Th2Pd2Bi (P4/mbm) | r²SCAN+rVV10 | volume per atom 24.3 Å3/atom
HgBi (R$\bar{3}$m) | r²SCAN+rVV10 | volume per atom 27.1 Å3/atom
YHfF$_7$ (P2$_1$) | r²SCAN | volume per atom 15.3 Å3/atom
ordered SnTe$_{0.5}$Se$_{1.5}$ (C2/m) | r²SCAN+rVV10 | volume per atom 28.0 Å3/atom
Cu$_5$Ta$_2$S$_8$ (I$\bar{4}$2m) | r²SCAN+rVV10 | volume per atom 20.8 Å3/atom
CuZr$_2$NbSe$_6$ (R$\bar{3}$) | r²SCAN+rVV10 | volume per atom 21.7 Å3/atom
BaAlSiH (P3m1) | HSE06 | volume per atom 21.0 Å3/atom
SrSb$_2$ (P2$_1$/m) | r²SCAN | volume per atom 32.6 Å3/atom
Sc2InGaN4 (R-3m) | PET-OMAD-S (machine-learned potential) | volume per atom 11.1 Å3/atom
Zr$_2$CSe MAX phase (P6$_3$/mmc) | PBEsol | volume per atom 16.0 Å3/atom
rock-salt LaP (Fm$\bar{3}$m) | MACE-MPA-0 (machine-learned potential) | volume per atom 27.8 Å3/atom [lab value: volume 27.18 Å³/atom (diffraction)]
ordered Ga$_{0.25}$Al$_{0.75}$Sb$_{0.5}$As$_{0.5}$ (P$\bar{4}$m2) | WC | volume per atom 25.8 Å3/atom
BaTiTeO$_6$ (P312) | HSE06 | volume per atom 15.1 Å3/atom
NbPdSi (Pnma) | PBE | volume per atom 15.3 Å3/atom
CuAlSnSe$_4$ (I$\bar{4}$) | HSEsol | volume per atom 24.4 Å3/atom
CuTcO$_4$ (I$\bar{4}$) | r²SCAN+rVV10 | volume per atom 15.0 Å3/atom
NaAlSi (P4/nmm), (001) biaxial strain, ε = +2% | r²SCAN | volume per atom 21.2 Å3/atom [lab value: unstrained NaAlSi (P4/nmm): volume 21.03 Å³/atom (diffraction)]
BaPdAl (P4/nmm) | PBEsol | volume per atom 26.6 Å3/atom
SrAg$_3$O$_4$ (Pm$\bar{3}$n) | r²SCANh | volume per atom 13.8 Å3/atom
SiGe (Pmna) | GFN1-xTB (tight binding) | volume per atom 23.1 Å3/atom
NaAu$_2$Ga$_2$ (I4/mmm) | r²SCAN | volume per atom 20.5 Å3/atom
Mg$_3$PdAl$_5$ (P$\bar{6}$2m) | r²SCAN | volume per atom 17.8 Å3/atom
CrIrSe$_4$ (P2/m) | r²SCAN | volume per atom 19.5 Å3/atom
Ba2Pb(BO3)2 (C2/m) | r²SCAN | volume per atom 14.9 Å3/atom
NaCaAs (P4/nmm) | rev-vdW-DF2 | volume per atom 24.4 Å3/atom
cubic BAs (F-43m) | optB88-vdW | volume per atom 14.0 Å3/atom [lab value: volume 13.63 Å³/atom (diffraction)]
fcc Pd | PET-OMAD-S (machine-learned potential) | volume per atom 14.5 Å3/atom [lab value: volume 14.75 Å³/atom (diffraction)]
LiCo$_2$Ge (Fm$\bar{3}$m) | SCAN | volume per atom 10.5 Å3/atom [lab value: volume 11.41 Å³/atom (diffraction)]
CuO (P4$_2$/mmc) | r²SCAN | volume per atom 10.8 Å3/atom [lab value: CuO (C2/c): volume 9.85 Å³/atom (diffraction)]
BaNiF$_6$ (R$\bar{3}$m) | r²SCAN+U | volume per atom 13.5 Å3/atom
Ag$_3$VTe$_4$ (P$\bar{4}$3m) | r²SCAN | volume per atom 32.8 Å3/atom
AuSn2 (P63mc) | r²SCAN+rVV10 | volume per atom 24.7 Å3/atom [lab value: AuSn2 (Pbca): volume 23.88 Å³/atom (diffraction)]